- PrFe4Sb12 (filled skutterudite, Im-3, 34 atoms per cell): unit cell volume (measured) 762.6 Å³, or 22.43 Å³ per atom
- Th2CoB10 (Pbam, 26 atoms per cell, diffraction): unit cell volume (measured) 264.3 Å³, or 10.16 Å³ per atom
- EuIn2As2 (hexagonal, P63/mmc, Z = 2, single crystal, 150 K, single-crystal X-ray diffraction): unit cell volume (measured) 273.6 Å³, or 27.36 Å³ per atom
- GeTe (rocksalt, Fm-3m, Z = 4): unit cell volume (measured) 217.1 Å³, or 27.14 Å³ per atom
- YNiGe3 (SmNiGe3-type orthorhombic, Cmmm, Z = 4, powder XRD): unit cell volume (measured) 355.1 Å³, or 17.76 Å³ per atom
- SrSi2Ag2 (I4/mmm, Z = 2, diffraction): unit cell volume (measured) 201.1 Å³, or 20.11 Å³ per atom
- PrO2 (fluorite, Fm-3m, 12 atoms per cell, powder, diffraction): unit cell volume (measured) 156.9 Å³, or 13.07 Å³ per atom
- LaIr2Ge2 (CaBe2Ge2 type, P4/nmm, Z = 2): unit cell volume (measured) 185 Å³, or 18.50 Å³ per atom
- Li2BH6N (R-3, hexagonal axes, Z = 18, 298 K, diffraction): unit cell volume (measured) 1679 Å³, or 9.33 Å³ per atom
- KNaNbOF5 (P4/nmm, Z = 2, single crystal, 100 K, single-crystal X-ray diffraction): unit cell volume (measured) 297.7 Å³, or 16.54 Å³ per atom
- C11H9O3 (C2, Z = 4, 110 K, diffraction): unit cell volume (measured) 876.8 Å³, or 9.53 Å³ per atom
- Mg3BH3O3F3 (P63/m, Z = 2, diffraction): unit cell volume (measured) 210.9 Å³, or 8.11 Å³ per atom